Computed values

monoclinic Gd3SbO3 in C2/m, No. 12 | r2SCAN and PBEsol | static dielectric constant 31
tetragonal ordered Mg0.4Cd0.6Se in I-4m2, No. 119, +1% biaxial strain parallel to (001), zero out-of-plane strain | r²SCAN | static dielectric constant 9
rhombohedral VGa3O7 in R3m, No. 160, (11-20)-plane biaxial strain: -1% | PBEsol | static dielectric constant 11
Ac2Zr2TaNbO12 in P2 | PBE0 | static dielectric constant 22
Ca4LaO(BO3)3 in Cm | r²SCAN | static dielectric constant 11; vs observed: static permittivity 9.87 (along a, free permittivity ε11)
tetragonal AlAgSiS4 in I-4, No. 82, (001)-plane biaxial strain: +0.5% | r2SCAN+D4 | static dielectric constant 7
chalcopyrite CdSiAs2 in I-42d | r2SCAN0 | static dielectric constant 12
tetragonal Pt4Zr3Sb4 in I-42m, No. 121 | PBEsol | static dielectric constant 20
monoclinic Zn3NCl2I in Pm, No. 6 | r²SCAN | static dielectric constant 8
NiSi3P4 in I-42m | r²SCAN | static dielectric constant 19
β-V2Cu3O8 | PBEsol+U | static dielectric constant 11
tetragonal TaTlCs2Se4 in I-42m, No. 121 | PBEsol | static dielectric constant 11